{"formula": "cubic InFe4Y", "sg": "F-43m", "xc": "r²SCAN + spin-orbit coupling", "orbital magnetic moment of yttrium with spins along the a axis [μ_B]": -0.005, "orbital magnetic moment of iron with spins along the a axis [μ_B]": 0.043}
{"formula": "Cu2MnCr3Se8", "sg": "R-3m", "xc": "r2SCAN meta-GGA", "Mn quadrupolar coupling constant C_Q (absolute value) [MHz]": 3.60, "highest pure quadrupole resonance frequency of manganese [MHz]": 1.08, "zz component of the Cr electric-field-gradient tensor in its principal axis system [×10²¹ V/m²]": -0.85, "EFG asymmetry parameter η at the Cr site": 0.58, "Cr quadrupolar coupling constant C_Q (absolute value) [MHz]": 3.08, "highest pure quadrupole resonance frequency of chromium [MHz]": 1.62}
{"formula": "BaFe12O19", "sg": "P63/mmc", "xc": "LAK", "formation energy from the elements [eV/atom]": -1.95}
{"formula": "tetragonal Ga2Ir3W", "sg": "P4/mmm", "xc": "r2SCAN meta-GGA", "Ga 4p electron count per atom (filled states)": 2.2, "occupied Ga 4p band centre relative to E_F [eV]": -5.33}
{"formula": "Pm-3m VRh3(100) on F-43m SiGe(110), fit 2", "xc": "r²SCAN+rVV10 with HSE06 band edges", "remark": "this method failed a lab check: a barrier's change between two metals on one substrate", "barrier height Φ_Bn [eV]": 0.772, "barrier height Φ_Bp [eV]": 0.236}
{"formula": "monoclinic Hg2Rb2Te2S", "sg": "C2/m", "xc": "r²SCAN+rVV10", "calculated smallest direct gap [eV]": 1.10, "bandgap calculated with spin–orbit coupling (SOC) [eV]": 0.69}
{"formula": "cubic FeRuTiGe", "sg": "F-43m", "xc": "WC", "lowest zone-centre optic mode frequency (negative when imaginary) [cm-1]": 222.7}
{"formula": "rhombohedral SmNaSe2", "sg": "R-3m", "case": "free holes", "xc": "r²SCAN + spin-orbit coupling", "thermoelectric power (TEP) at 300 K with doping of 1e+18 per cubic centimetre [μV K⁻¹]": 518, "thermoelectric power (TEP) at 300 K with doping of 1e+19 per cubic centimetre [μV K⁻¹]": 328, "thermoelectric power (TEP) at 300 K with doping of 1e+20 per cubic centimetre [μV K⁻¹]": 173, "thermoelectric power (TEP) at 300 K with doping of 1e+21 per cubic centimetre [μV K⁻¹]": 49}
{"formula": "rhombohedral Pt3MnO8", "sg": "R-3m", "xc": "r²SCAN+rVV10", "total magnetic moment per atom [Bohr magnetons per atom]": 0.00}
{"formula": "(110)-oriented tetragonal Ni2La3B2N3 surface", "sg": "I4/mmm", "case": "terminated by half a plane of Ni, with La3B2N3 beneath", "xc": "r2SCAN meta-GGA", "isotropic surface stress f (tensile positive) [N/m]": 1.2}
{"formula": "Li2NiO2", "sg": "R-3m", "experimental value": "Li2NiO2 (Immm): volume 9.39 Å³/atom (diffraction)", "xc": "r²SCAN+U+rVV10", "V/N [A^3/atom]": 8.3}
{"formula": "tetragonal CuCo2Sc2", "sg": "P4/mbm", "xc": "r2SCAN meta-GGA", "Curie temperature [K]": 423, "mean-field ordering temperature [K]": 624, "Weiss temperature [K]": 624, "spin-wave bandwidth [meV]": 788}
{"formula": "tetragonal CoLi2Ba2O2Se2", "sg": "I4/mmm", "xc": "PBEsol+DMFT", "largest screened d-shell local moment in the paramagnetic phase [μ_B]": 2.838, "maximum instantaneous local moment of a d shell [μ_B]": 2.878}
{"formula": "orthorhombic FeCr2", "sg": "Fmmm", "xc": "SevenNet-0 (machine-learned potential)", "remark": "without LO-TO splitting", "ω_max(Γ) [cm-1]": 229}
{"formula": "cubic ordered Cd0.75Zn0.25Te", "sg": "P-43m", "case": "T = 300 K", "xc": "r²SCAN+rVV10", "median mean free path (MFP) of heat-conducting phonons [nm]": 100, "thermal-conductivity-weighted median phonon group velocity [km/s]": 1.6, "median τ of heat-carrying phonons [ps]": 68}
{"formula": "layered CoLiO2", "case": "structure from r2SCAN with a Hubbard U correction", "xc": "G0W0 from r²SCAN", "calculated band-gap energy [eV]": 2.92}